Simulation summary

formula  symmetry  system  method  result  expt.
CdGa₂Te₄  R-3m, no. 166  lattice fixed to that of MgGa₂Te₄  r²SCAN+D3(BJ)  lowest optical phonon at the zone centre (negative if imaginary) 13.61 cm⁻¹  -
TiCu2Al  Fm-3m  -  vdW-DF2  volume 14.5 Å³/atom  volume = 13.66 Å³/atom (diffraction)